[lab-measured] Ca2NI (R-3m, hexagonal axes, 12 atoms per cell): cell volume V = 273.9 Å³
[lab-measured] GaN (hexagonal, P63mc, Z = 2): cell volume V = 45.65 Å³
[lab-measured] CsYZnTe3 (Cmcm, Z = 4, 153 K, X-ray diffraction): cell volume V = 851.1 Å³
[lab-measured] CsCuCl3 (P6122, Z = 6): cell volume V = 819.7 Å³
[lab-measured] Sr2CrO4 (I4/mmm, 14 atoms per cell, powder XRD): cell volume V = 182.4 Å³
[lab-measured] TmVO4 (tetragonal, I41/amd, Z = 4): cell volume V = 306.1 Å³
[lab-measured] Mn5V2Pb3O16 (P-3m1, 26 atoms per cell, diffraction): cell volume V = 329 Å³
[lab-measured] Nb2AlC (MAX phase, P63/mmc, 8 atoms per cell): cell volume V = 114.9 Å³
[lab-measured] ThRh2Ge2 (ThCu2Si2 type, I4/mmm, 10 atoms per cell): cell volume V = 179.9 Å³
[lab-measured] B6O (rhombohedral, R-3m, Z = 6, hexagonal axes): cell volume V = 307.4 Å³
[lab-measured] Cs2KVF6 (elpasolite, Fm-3m, 40 atoms per cell, powder diffraction): cell volume V = 740.5 Å³
[lab-measured] YbC2 (CaC2 type, I4/mmm, Z = 2, 297 K, neutron diffraction): cell volume V = 80.39 Å³